DFT results

With r²SCAN, we obtain for LaRu2Al10 in No. 63 an energy above the convex hull of 0.0 meV per atom, a cohesion energy of 4.59 eV per atom, a total density of states (TDOS) at E_F of 0.23 per eV per atom, an unrenormalised electronic heat capacity coefficient of 7.0 mJ/(mol K²) and a theoretical density of 4.72 g/cc. With r²SCAN, we obtain for V2Pd5Pt4 in No. 10 an energy above the convex hull of 79 meV per atom, a cohesion energy of 5.05 eV per atom, a total density of states (TDOS) at E_F of 0.86 per eV per atom, an unrenormalised electronic heat capacity coefficient of 22.2 mJ/(mol K²), a theoretical density of 14.19 g/cc and a formation energy E_f calculated with spin–orbit coupling (SOC) of -0.261 eV per atom. With GGA-PBEsol, we obtain for Ti2NbAl5 in No. 47 a lowest optical-branch frequency at the BZ center (negative for an imaginary mode) of 160.7 1/cm, a mean coefficient of linear thermal expansion at room temperature of 9.433 ppm/K, a Grüneisen parameter at room temperature of 1.490, a heat capacity C_p at room temperature of 181.04 J/(mol K) and a S_298.15 of 189.04 J/(mol K). Calculations on DyPtAs in No. 194 with r²SCAN (remark: 4f levels left out) yield an energy above the convex hull of 0.0 meV per atom, a total density of states (TDOS) at E_F of 0.22 per eV per atom, an unrenormalised electronic heat capacity coefficient of 1.53 mJ/(mol K²), a theoretical density of 11.97 g/cc and a formation energy E_f calculated with spin–orbit coupling (SOC) of -1.369 eV per atom. Calculations on amorphous Ge–Sb–Se (31 at.% Ge, 37 at.% Sb and 32 at.% Se) with r²SCAN+rVV10 (remark: a learned potential made the glass) yield a vibrational contribution to the entropy at room temperature of 5.12 k_B per atom and an E_ZPE of 23.9 meV per atom. Calculations on Cs6OCl4 in No. 167 with r²SCAN+rVV10 yield a C_V at 50 K of 168 J/(mol K), a C_V at 100 K of 232 J/(mol K), a C_V at 200 K of 262 J/(mol K), a C_V at 298 K of 268 J/(mol K), a C_V at 600 K of 273 J/(mol K) and a C_V at 1000 K of 274 J/(mol K). With PBEsol+DMFT, we obtain for RhCo3Ni in No. 44 an electronic specific heat coefficient of 64.50 mJ/(mol K²). Calculations on Na2ScRuO6 in No. 139 with PBEsol+DMFT yield an electronic specific heat coefficient of 10.34 mJ/(mol K²). Calculations on Ni3Nb2S8 in No. 164 with PBEsol+DMFT (remark: not the ground state) yield an electronic specific heat coefficient of 70.16 mJ/(mol K²). Calculations on NaTl3Pa2S6 in No. 12 with r²SCAN+rVV10 yield an energy above the convex hull of 51 meV per atom, a cohesion energy of 4.66 eV per atom, a total density of states (TDOS) at E_F of 0.37 per eV per atom, an unrenormalised electronic heat capacity coefficient of 10.6 mJ/(mol K²), a theoretical density of 6.80 g/cc and a formation energy E_f calculated with spin–orbit coupling (SOC) of -1.262 eV per atom. Calculations on CrPt6Sn in No. 123 with r²SCAN yield an energy above the convex hull of 22 meV per atom, a cohesion energy of 5.45 eV per atom, a total density of states (TDOS) at E_F of 1.06 per eV per atom, an unrenormalised electronic heat capacity coefficient of 20.08 mJ/(mol K²), a theoretical density of 17.87 g/cc and a formation energy E_f calculated with spin–orbit coupling (SOC) of -0.316 eV per atom. With PBEsol+DMFT, we obtain for Pt10CuNi in No. 10 an electronic specific heat coefficient of 44.89 mJ/(mol K²). With PBEsol+DMFT, we obtain for TiAlO3 in No. 148 an electronic specific heat coefficient of 23.205 mJ/(mol K²). With PBEsol+DMFT, we obtain for Co3Ni5 in No. 123 (using the Co3Cu5 cell parameters) an electronic specific heat coefficient of 226.56 mJ/(mol K²). With r²SCAN+rVV10, we obtain for tantalum triselenide (TaSe3) in No. 11 a vibrational entropy at 50 K of 14.0 J/(mol K), a vibrational entropy at 100 K of 46.0 J/(mol K), a vibrational entropy at 200 K of 100.4 J/(mol K), a vibrational entropy at 298 K of 136.8 J/(mol K), a vibrational entropy at 600 K of 204.8 J/(mol K) and a vibrational entropy at 1000 K of 255.2 J/(mol K). Calculations on ScZr3N in Pm-3m with r²SCAN yield an energy above the convex hull of 105 meV per atom, a cohesion energy of 5.95 eV per atom, a total density of states (TDOS) at E_F of 0.89 per eV per atom, an unrenormalised electronic heat capacity coefficient of 10.50 mJ/(mol K²) and a theoretical density of 5.80 g/cc. With PBEsol+DMFT, we obtain for V2MoS8 in No. 35 an electronic specific heat coefficient of 12.39 mJ/(mol K²). With r²SCAN, we obtain for La4NiS7 in C2/m an energy above the convex hull of 106 meV per atom, a cohesion energy of 5.49 eV per atom, a total density of states (TDOS) at E_F of 0.10 per eV per atom, an unrenormalised electronic heat capacity coefficient of 2.8 mJ/(mol K²) and a theoretical density of 4.71 g/cc. Calculations on Ni4Al3Ge in No. 146 with r²SCAN yield an energy above the convex hull of 29 meV per atom, a cohesion energy of 4.70 eV per atom, a total density of states (TDOS) at E_F of 0.24 per eV per atom, an unrenormalised electronic heat capacity coefficient of 4.56 mJ/(mol K²) and a theoretical density of 6.69 g/cc. With r²SCAN, we obtain for SrMgPt2Al in I-4m2 an energy above the convex hull of 5 meV per atom, a cohesion energy of 4.65 eV per atom, a total density of states (TDOS) at E_F of 0.39 per eV per atom, an unrenormalised electronic heat capacity coefficient of 4.60 mJ/(mol K²), a theoretical density of 8.56 g/cc and a formation energy E_f calculated with spin–orbit coupling (SOC) of -0.926 eV per atom. With r²SCAN, we obtain for NbMo3 in Fm-3m an energy above the convex hull of 0.0 meV per atom, a cohesion energy of 5.92 eV per atom, a total density of states (TDOS) at E_F of 0.53 per eV per atom, an unrenormalised electronic heat capacity coefficient of 4.96 mJ/(mol K²) and a theoretical density of 9.80 g/cc. With r²SCAN, we obtain for MgTiAu4 in No. 123 an energy above the convex hull of 55 meV per atom, a cohesion energy of 3.80 eV per atom, a total density of states (TDOS) at E_F of 0.39 per eV per atom, an unrenormalised electronic heat capacity coefficient of 5.46 mJ/(mol K²), a theoretical density of 13.84 g/cc and a formation energy E_f calculated with spin–orbit coupling (SOC) of -0.476 eV per atom. Calculations on amorphous Si67H20C13 at 2.402 g/cm³ with r²SCAN+rVV10 (remark: a learned potential made the glass; the alloy has partly unmixed) yield a vibrational contribution to the entropy at room temperature of 1.88 k_B per atom and an E_ZPE of 111 meV per atom. With r²SCAN+DMFT at 600 K with a fixed double counting, we obtain for Ti6Fe7Zn5 in No. 164 a magnetic-ion character at the poorer band edge in DMFT, set to 0 if gapless or if a wide band determines the gap of 0.00 % and an electronic heat capacity coefficient by DMFT of 128 mJ/(mol K²). Calculations on Hf4NiAs in No. 97 with r²SCAN yield an energy above the convex hull of 31 meV per atom, a cohesion energy of 6.11 eV per atom, a total density of states (TDOS) at E_F of 1.04 per eV per atom, an unrenormalised electronic heat capacity coefficient of 14.70 mJ/(mol K²), a theoretical density of 12.74 g/cc and a formation energy E_f calculated with spin–orbit coupling (SOC) of -0.619 eV per atom. Calculations on MnSiO3 in Pbcn with r²SCAN+U yield a C_V at 50 K of 12.5 J/(mol K), a C_V at 100 K of 35.0 J/(mol K), a C_V at 200 K of 66.5 J/(mol K), a C_V at 298 K of 85.5 J/(mol K), a C_V at 600 K of 110.0 J/(mol K) and a C_V at 1000 K of 119.0 J/(mol K). Experiment gives MnSiO3 (P-1) a heat capacity of 86.4 J/(mol K) (298 K). Calculations on pyrochlore lanthanum hafnate (La2Hf2O7) in No. 227 with r²SCAN, quasi-harmonic to first order, at constant pressure, with the electrons' part, if any yield a C_P (r²SCAN, T = 300 K) of 227 J/(mol K). When it is measured, the heat capacity is 229.4 J/(mol K) (298.15 K, adiabatic calorimetry). Calculations on La3MgGa2 in No. 123 with r²SCAN yield an energy above the convex hull of 71 meV per atom, a cohesion energy of 3.65 eV per atom, a total density of states (TDOS) at E_F of 0.63 per eV per atom, an unrenormalised electronic heat capacity coefficient of 8.94 mJ/(mol K²) and a theoretical density of 5.65 g/cc. With r²SCAN+U, we obtain for orthoferrite TbFeO3 a C_V at 50 K of 15.0 J/(mol K), a C_V at 100 K of 40.0 J/(mol K), a C_V at 200 K of 79.5 J/(mol K), a C_V at 298 K of 99.0 J/(mol K), a C_V at 600 K of 117.0 J/(mol K) and a C_V at 1000 K of 122.0 J/(mol K). Calculations on GaAs in P42/mnm with r²SCAN+rVV10 yield a vibrational entropy at 50 K of 8.0 J/(mol K), a vibrational entropy at 100 K of 23.0 J/(mol K), a vibrational entropy at 200 K of 48.4 J/(mol K), a vibrational entropy at 298 K of 66.4 J/(mol K), a vibrational entropy at 600 K of 99.8 J/(mol K) and a vibrational entropy at 1000 K of 125.0 J/(mol K). Experiment gives GaAs (zincblende, F-43m) a standard entropy of 64.2 J/(mol K) (298.15 K). Calculations on Tl3Mn2Se4 in No. 15 with r²SCAN+rVV10 yield an energy above the convex hull of 41 meV per atom, a cohesion energy of 3.36 eV per atom, a total density of states (TDOS) at E_F of 0.24 per eV per atom, an unrenormalised electronic heat capacity coefficient of 5.13 mJ/(mol K²), a theoretical density of 6.87 g/cc and a formation energy E_f calculated with spin–orbit coupling (SOC) of -0.565 eV per atom. Calculations on W5Nb3 in No. 6 with PBEsol+DMFT yield an electronic specific heat coefficient of 15.544 mJ/(mol K²).